Crystal	Space group	System	Method	Remark	Result	lab value
Ag2CdSnSe2S2 (112) surface	Fmm2	terminated by Ag2CdSnSe2S2 over Ag2CdSnSe2S2, from the bulk band edges	r²SCAN+rVV10	-	surface ionization potential (IP) 5.8 eV	-
PbSiH2F8	C2/m	-	r²SCAN+rVV10	-	electron band mass 1.90 m₀	-
zinc-blende CuBr	-	-	a thermal average over PBEsol's bands (fitted to HSE06's, with spin-orbit coupling)	-	hole transport effective mass m*σ from HSE06 bands 1.151 m₀	-
Ir(111) on ZrO2-ended BaZrO3(001) (cubic perovskite structure)	-	-	r²SCAN+rVV10	this method failed a lab check: a work of adhesion's change between two substrates	work of separation 1.32 J m-2; work of adhesion Wad (at most 2γ_metal) 1.32 J m-2; wetting angle θ 123 degrees	-
BaO3	Aea2	-	r2SCAN	-	elastic stiffness constant C11 69.3 GPa; elastic stiffness constant C12 60.6 GPa; elastic stiffness constant C13 26.3 GPa; elastic stiffness constant C22 112 GPa; elastic stiffness constant C23 44.8 GPa; elastic stiffness constant C33 77.0 GPa	-
Sr5Sb2As	Pnma	-	HSE06	-	theoretical band gap 0.6 eV	-
LaPdAl4Ge2	R-3m	-	HSE12	-	DOS within ~0.2 eV of EF 0.161 states/eV per atom	-
FeCo7Ni4	P-1	-	r²SCAN + spin-orbit coupling	-	MAE per unit volume 0.77 MJ/m³; magnetic anisotropy energy (MAE) 0.053 meV per magnetic atom; anisotropy field Ba 1.1 T; κ (magnetic hardness) 0.58; theoretical maximum energy product 572 kJ/m³; spin-only magnetisation 1.70 T	-
TiPd3Cu	Cmcm	-	r2SCAN	-	bare intraband plasma frequency ħω_p 3.80 eV; lowest principal unscreened plasma frequency 2.96 eV; energy of the lowest-lying plasmon 9.08 eV; solar absorptance αs (opaque) 40 %; visible light transmission (VLT) through a 10 nm film 13 %; bandwidth of hyperbolic dispersion 0.00 eV	-
Ru3Si	P4/mmm	-	r2SCAN	-	real part of the dielectric function at 633 nm -10; imaginary part of the dielectric function at 633 nm 27	-
Bi6VO12	R-3	(01-12) surface, ending in O over Bi and O	r2SCAN	-	isotropic part of the surface stress tensor (positive for tension) -0.7 N/m	-
Ag2GeS3	Cmc2_1	-3.6% uniaxial strain along [010]	HSE06	-	cell volume per atom 22 Å³ per atom	unstrained Ag2GeS3 (Cmc21): volume = 22.06 Å³/atom (diffraction)
PdAu3H	P3m1	-	r2SCAN	-	density ρ 15.97 g/cm3; energy relative to competing phases 60 meV/atom; DOS at EF 0.24 per eV per atom	-
Ho3Tm5N8	R-3m	-	r2SCAN	4f levels left out	distance to the convex hull 4 meV/atom; density ρ 10.84 g/cm3	-
CuGa2O2(PO4)	C2	(201)-oriented surface	r2SCAN	may be polar	E_surf 0.9 J m-2	-
CuOsCl6	C2/m	-	r²SCAN+rVV10 shifted to the HSE06 gap	-	refractive index for 589 nm light polarised at an angle of 11° to the b-axis 2.09; n(589 nm) at 7° from c 2.30; refractive index at 589 nm for light polarized at 39° to a 2.47	-
PdSnSb2	Cmmm	-	LDA	-	minimum optical phonon frequency ω_min at the Γ point (imaginary modes negative) 66.42 cm⁻¹	-
a-La0.38Ti0.33Hf0.29O1.81	-	-	r²SCAN+rVV10	a learned potential made the glass	harmonic lattice specific heat CV at 500 K 0.423 kJ/(kg K); harmonic lattice specific heat CV at 600 K 0.436 kJ/(kg K)	-
PdAu2Ga3	Pmc2_1	-	r2SCAN	-	number of electrons in occupied 4d states per Pd atom 9.3; mean energy of the filled palladium 4d states measured from the Fermi level -3.89 eV; number of electrons in occupied 5d states per Au atom 9.6; mean energy of the filled gold 5d states measured from the Fermi level -5.35 eV; number of electrons in occupied 4s states per Ga atom 1.2; mean energy of the filled gallium 4s states measured from the Fermi level -6.74 eV	-
Ca4Ag2Sn	R-3m	-	r2SCAN	-	plasma frequency ωp 3.19 eV; square root of the mean-square Fermi velocity 6.62 ×10⁵ m/s; ρ·λ 33.0 ×10⁻¹⁶ Ω m²; min. plasma freq. 3.08 eV; ωp,max 3.40 eV; product of bulk resistivity and mean free path (ρ0λ) along the optimal axis 30.2 ×10⁻¹⁶ Ω m²	-
MgZn2S3	P6_3mc	on the lattice of CdZn2S3	r2SCAN	-	theoretical minimum vertical band gap 2.782 eV	-
FrCeAgS3	Cmcm	-	r²SCAN+rVV10 shifted to the HSE06 gap	-	long-wavelength refractive index 2.46; ε_inf 6.03; index of refraction n for 589 nm light 3.05; birefringence in the long-wavelength limit 0.333; birefringence at 589 nm 0.966; E_onset (direct absorption, α = 1/μm) 2.04 eV	-
HfSc2Cu3Al6	C2/m	-	r²SCAN+SOC	-	cell volume per atom 16 Å³ per atom	-
Li6Zn2P (0001) surface	P-3m1	-	RPBE	-	ΔE_N (RPBE) -0.50 eV	-
Zr2Ni2Sb (101) surface	P4/mbm	9.6 Å film	HSE06	-	theoretical band gap 0.0 eV	-
Li3Ho2YTe6	C2/m	-	r²SCAN+rVV10	-	electron band mass 0.40 m₀	-
PbInO2	R-3m	-	Eliashberg theory (on r²SCAN's linear response, with PBEsol's spin-orbit correction)	-	γ (r2SCAN, with SOC correction if any) 1.03 mJ/(mol K²); Tc (anisotropic Eliashberg, r2SCAN, any SOC correction included) 0.0 K; electron-phonon coupling strength 0.28; superconducting transition temperature from isotropic Eliashberg theory 0.0 K; λ⟨ω²⟩ (r2SCAN, with any SOC correction) 106 meV²; r2SCAN logarithmically averaged phonon energy ħω_log, with the spin-orbit coupling correction if any 7.1 meV	-
trigonal BaMg2As2(0001)/tetragonal NiF2(100)	-	-	r²SCAN+rVV10 with HSE06 band edges	-	Ev(film) - Ev(substrate) 3.52 eV; Ec(film) - Ec(substrate) -0.90 eV	-
ScV2Pd9	P4/mmm	-	r2SCAN	-	density ρ 10.2 g/cm3	-
NbPdSi	Pnma	-	r2SCAN	-	ε2 at 3 eV excluding the intraband (Drude) term 14; ε2 at 5 eV excluding the intraband (Drude) term 11	-
CsHgPuTe3	P2_1/m	-	r²SCAN+rVV10	-	distance to the convex hull 1 meV/atom; E_coh 3.16 eV/atom; density ρ 6.82 g/cm3	-
SrGaB2O6	R-3	-0.5% biaxial strain in the (0001) plane	PBEsol	without LO-TO splitting	highest phonon wavenumber at q = 0 (without LO–TO splitting) 1230 cm⁻¹	-